Calculated properties

Compound; Symmetry; Case; measured; Method; Remark; Result
Y2NiRh; Amm2; -; -; r2SCAN; -; "Ni-site Vzz 3.36 ×10²¹ V/m²; ηQ(Ni) 0.15; Ni quadrupolar coupling magnitude 13.2 MHz; Ni NQR frequency ν_NQR (highest line) 6.61 MHz; Rh-site Vzz 5.08 ×10²¹ V/m²; ηQ(Rh) 0.45"
tetragonal O4PtSr2; No. 142; -; -; r2SCAN; -; B0 136 GPa
tetragonal CrHf2Rh; No. 123; -; -; r2SCAN; -; B0 161 GPa
CaBi2Cu2O4Se2; I4/mmm; -; -; r2SCAN+rVV10; -; volume 17.2 A^3/atom
monoclinic CdHgSeTe4Zn3; No. 6; +3% uniaxial strain along [010]; -; r2SCAN; -; volume 30.3 A^3/atom
monoclinic AgAuTe2; No. 12; -; -; PBEsol; -; lowest Γ-point phonon frequency excluding acoustic modes (imaginary reported as negative) 46.66 cm-1
orthorhombic CuKMnS2; No. 67; -; -; r2SCAN shifted to the HSE06 gap; -; "direct absorption onset at α = 1 μm⁻¹ 3.09 eV; computed absorption edge offset above Eg 0.09 eV; direct absorption onset at α = 10 μm⁻¹ 3.28 eV; optical absorption coefficient for vertical transitions at a wavelength of 589 nm 0.00 per μm; ideal solar cell efficiency for a 0.5 μm thick absorber with direct absorption only 3.6 %"
Ba3In2As4; C2/c; -; -; r2SCAN+rVV10; -; "shear modulus of elasticity 21.6 GPa; modulus of elasticity 55.2 GPa; Poisson's ratio ν 0.28; density 5.42 g/cc; bulk modulus 40.8 GPa; elastic anisotropy index Aᵁ 0.69"
orthorhombic InS3Sb; No. 62; vanadium at the indium position; -; HSE06; -; photoluminescence linewidth at room temperature for recombination of a valence-band hole with the defect in charge state -1 0.33 eV
rhombohedral Ba2ClN; No. 166; -; -; r2SCAN+rVV10; -; "shear modulus of elasticity 21.2 GPa; modulus of elasticity 55.4 GPa; Poisson's ratio ν 0.30; density 4.93 g/cc; bulk modulus 47.0 GPa; elastic anisotropy index Aᵁ 0.98"
Cs2Cd3Te4; Ibam; -; -; r2SCAN+rVV10; -; "electron effective mass along the c axis 0.19 m_0; me* along a 0.24 m_0; electron effective mass along the b axis 0.24 m_0"
tetragonal LiPt4Si3Sr2; No. 115; -; -; r2SCAN; -; volume 18.3 A^3/atom
monoclinic Au2CLa8; No. 12; -; -; r2SCAN; -; "logarithmic volume derivative of the magnetic moment 1.52; bulk modulus 25.6 GPa"
HfZrO4; P-4m2; -; -; r2SCAN; signs depend on the cell's orientation; "optical-phonon contribution to the Pockels tensor element r51 -0.64 pm/V; optical-phonon contribution to the Pockels tensor element r13 -0.47 pm/V"
3R beta-CuCNS; R3m; -; band gap 3.6 eV (beta, hexagonal (rhombohedral), powder, UV-visible absorption); HSE06; -; "computed maximum gap around the Fermi energy 3.416 eV; computed highest occupied to lowest unoccupied eigenvalue gap 3.416 eV"
monoclinic Cu2HfS4Tl2; No. 12; -; -; r2SCAN + spin-orbit coupling; -; bandgap (r2SCAN, SOC included) 0.50 eV
monoclinic scandium dioxide (ScO2); No. 12; sulfur at the oxygen position (SO), site 4i at 0.4 0 0.55; -; r2SCAN with HSE06 band edges; -; "number of unpaired electrons in the +3 charge state 1; number of unpaired electrons in the +2 charge state 0.00; number of unpaired electrons in the 0 charge state 0.00"
triclinic Sb2Se5W; No. 2; -; -; r2SCAN+rVV10; -; volume 25.1 A^3/atom
α-quartz SiO2; P3221; C on O's site next to F on O's site; -; HSE06; "C_O–F_O(+1) has rearranged away from the named sites; C_O–F_O(0) has rearranged away from the named sites"; "E(0/+) - E_VBM 1.46 eV; E_CBM - E(0/+) 6.32 eV"
monoclinic O5Ru2; No. 15; (20-1) surface; -; r2SCAN; -; surface energy per unit area 1.09 J m⁻²
orthorhombic Ga3Pd4Sr2; No. 64; -; -; r2SCAN; -; "lightness (L*) 80; a* (CIELAB colour) 0.00; CIELAB b* (+ yellow, − blue) 10; C* (CIELAB color) 10"
Fe4Pt5Ga; P4/mmm; -; -; r2SCAN; -; computed band gap in the presence of spin-orbit coupling 0.00 eV
orthorhombic CaNi6Zn6; No. 71; -; -; r2SCAN; -; "Ca-site Vzz 0.45 ×10²¹ V/m²; ηQ(Ca) 0.04; Ca quadrupolar coupling magnitude 0.440 MHz; Ca NQR frequency ν_NQR (highest line) 0.094 MHz"
monoclinic InNaSTe; No. 9; -; -; r2SCAN+rVV10; -; ΔHf -0.88 eV per atom